compound  symmetry  system  theory  remark  result  experiment
Ag3TeI  Pmmn  -  r2SCAN+rVV10  -  volume 26 Å³/atom  -
CdMnS2  #156  -  DFT (r2SCAN)  -  largest atomic moment 4.21 μB; magnetisation 0.00 T; lead of parallel spins over the best other order -82 meV per magnetic atom  -
CuMnF6  #139  -  DFT (r2SCAN)  -  volume 14 Å³/atom  -
HgHf(BO3)2  #148  -  hybrid DFT (HSE06)  -  calculated least direct gap 4.77 eV  -
K2TlClF4  #123  -  DFT (r2SCAN)  -  net moment 0.0 μB/atom  -
ordered CuI0.25Cl0.75  #215  -  GFN1-xTB (tight binding)  -  longitudinal speed of sound in a polycrystal 4.146 km/s; transverse speed of sound in a polycrystal 1.787 km/s; elastic Debye temperature 211.7 K  -
Cu2HgI4  #121  -  hybrid DFT (HSE06)  -  calculated band gap 1.6 eV  -
MgCuAg  Imma  -  LDA (VWN)  -  calculated band gap 0.0 eV  -
delta′-NbN  #194  -  DFT (PBE)  -  lattice constant a 2.983 Å; lattice constant c 5.561 Å  a = 2.968, c = 5.549 Å (δ', anti-NiAs type, 298 K)
GaBP2  #115  -  DFT (PBEsol)  -  lowest optical phonon at the zone centre (negative if imaginary) 163.4 cm⁻¹  -
TaWN  #156  on the lattice of TaWC  PET-MAD-S 1.6 (machine-learned potential)  -  lowest optical phonon at the zone centre (negative if imaginary) -34.27 cm⁻¹  -
Cs2CoFe2O6  I-42d  -  r2SCAN linear response, Monte Carlo  -  Néel temperature by linear response 1382 K  -
BaIr2P2  #139  -  DFT (PBEsol)  -  phonon-limited resistivity at 300 K 36 μΩ cm  -
zinc-blende GaSb  -  at 2 GPa  WC  doubtful: the gap is so narrow that the bands may be inverted  hole mass (harmonic mean over directions) 0.036 m_e  GaSb (F-43m) at ambient pressure: hole mass = 0.39 m_e (300 K)
PbO  R3  -  r2SCAN+rVV10  -  calculated least direct gap 2.70 eV  PbO (P4/nmm): smallest direct gap = 2.84 eV (300 K, optical absorption)
Ti3O5F  #123  -  r2SCAN+rVV10  -  density 4.31 g/cm³; cohesive energy 6.61 eV/atom; states at Fermi level 0.098 per eV per atom  -
cubic InP  #216  -1.5% biaxial strain in the (001) plane  GLLB-SC  -  calculated band gap 1.5 eV  unstrained InP (F-43m): band gap = 1.41 eV (direct)
Bi2GaReO8  #6  -  DFT (r2SCAN)  -  static permittivity 18  -
S–Sn in 3 µm of silicon, doped to 1.2e15 cm⁻³  -  -  VASP (PBE, one k-point)  -  first level above the valence edge 0.358 eV; last level's depth under the conduction edge 0.454 eV  -
ordered HfS0.5Se1.5  -  nanosheet  PBE+SOC  -  electron affinity 5.0 eV  -
zinc-blende SiC  -  -2% uniaxial strain along [110]  PBE+D3(BJ)  -  mean electron mass 0.28 m_e  unstrained SiC (3C, F-43m): electron mass = 0.32 m_e (conductivity)
ordered Sn0.5Ge0.5O2  #65  -  HSE06@PBE  -  calculated smallest direct gap 2.762 eV  -
cubic BaF2  Fm-3m  -  DFT-LDA  -  volume 18 Å³/atom  volume = 19.86 Å³/atom (diffraction)
Cs3AcV2O8  P-3m1  -  DFT (r2SCAN)  -  net moment 0.0 μB/atom  -